Crystal, Space group, System, Theory, Remark, Result, lab value
LiCu3Br3Cl, R3m, -, DFT-HSE06, -, calculated band gap 2.9 eV, -
zircon-type hafnium silicate, -, external pressure of 12 GPa, WC, doubtful, mean electron effective mass 2.53 m_e, -
WOBr3 (tungsten oxytribromide), Immm, -, DFT-HSE06, -, calculated least direct gap 1.23 eV, -
NiAs-type MgS, P63/mmc, -, DFT (LDA), -, depth of absorption at 30.4 nm by TDDFT 643.6 nm; depth of absorption at 58.4 nm by TDDFT 27.3 nm; reflectance at 30.4 nm by TDDFT 0.12 %; reflectance at 58.4 nm by TDDFT 6.4 %; depth of absorption at 30.4 nm over that at 58.4 nm 23.6, -
WMoCSi, P3m1, -, DFT-PBEsol, -, density of states within about 0.2 eV of the Fermi level 0.343 states/eV per atom; mean Fermi velocity 4.398 10⁵ m/s; shear modulus (Hill average) 175.3 GPa; Young's modulus (Hill average) 437.0 GPa; elastic constant C11 456.3 GPa; elastic constant C12 172.1 GPa, -
Ag2MgGeS4, I-4, -, GW (G₀W₀@r2SCAN), -, calculated band gap 2.6 eV, -
Y2Mg2S5, Cmcm, -, r2SCAN+rVV10, -, density 3.43 g/cm³; energy above competing phases 36 meV/atom; cohesive energy 5.15 eV/atom, -
NiHfTa2O8, P2, -, DFT-PBE, -, volume 12 Å³/atom, -
Sr2InGe2, P4/mbm, -, anisotropic Eliashberg theory in PBEsol, -, superconducting temperature by anisotropic Eliashberg theory 4.4 K, -
CaB2O4, I-4, -, DFT-PBE, -, formation energy -2.6 eV/atom, CaB2O4 (Pbcn): formation enthalpy = -2077 kJ/mol (298 K)
PbLaCuS3, Cmcm, -, DD-r2SCANH with spin-orbit coupling, -, calculated band gap 2.3 eV, "PbLaCuS3 (orthorhombic): band gap = 1.5 eV (single crystal, approximate value)"
RbO3Cl, R3m, -, MACE-MPA-0+D3(BJ) (machine-learned potential), doubtful: it relaxed to a cell whose proportions differ from the given one's by over 8%, volume 19 Å³/atom, volume = 17.51 Å³/atom (diffraction)
Ni9RhIr2, C2/m, -, DFT-r2SCAN, -, density 12.14 g/cm³; energy above competing phases 15 meV/atom; cohesive energy 5.12 eV/atom; states at Fermi level 1.13 per eV per atom, -
TaMo3N4, P-6m2, -, DFT-PBEsol, -, formation energy -0.8 eV/atom, -
Nb4AsP3, Cc, Cc order with 38% unlike pairs, PET-MAD-S 1.6 (machine-learned potential), -, formation energy -1.0 eV/atom, -
TiSiC2, R3m, -, DFT-r2SCAN, -, formation energy 0.2 eV/atom, -
As8O13, R-3m, -, r2SCAN+D4, -, volume 16 Å³/atom, -
B3P2N, Imm2, -, DFT-PBE, -, Vickers hardness (empirical estimate) 27.69 GPa; longitudinal speed of sound in a polycrystal 11.97 km/s; transverse speed of sound in a polycrystal 7.702 km/s; elastic Debye temperature 1180 K, -
Mg8Os3SnH18, Pm-3m, Li on Mg's site, "the study of a defect (r2SCAN, against HSE06's band edges, with one trapped carrier's self-interaction removed)", -, "defect's formation energy in mid-gap, under the growth that favours it 0.34 eV", -
FeF4 (iron tetrafluoride), P-42_1m, -, r2SCAN+U, -, magnetisation 0.00 T; lead of parallel spins over the best other order -3 meV per magnetic atom, -
YCrAs2, R-3m, -, DFT-PBE, -, largest atomic moment 2.78 μB; magnetisation 0.41 T; size of the spin polarisation at Fermi level 1 %; lead of parallel spins over the best other order 18 meV per magnetic atom, -
SrRhN, P4_2/mmc, -, isotropic Eliashberg theory in PBEsol, -, superconducting temperature by isotropic Eliashberg theory 0.0 K, -
Li2MgSn2, I4/mmm, -, DFT-PBE, -, density 4.38 g/cm³; energy above competing phases 61 meV/atom; cohesive energy 2.46 eV/atom; states at Fermi level 0.25 per eV per atom, -
PmMgAg2, Fm-3m, -, DFT-r2SCAN, -, density 7.24 g/cm³; states at Fermi level 0.938 per eV per atom, -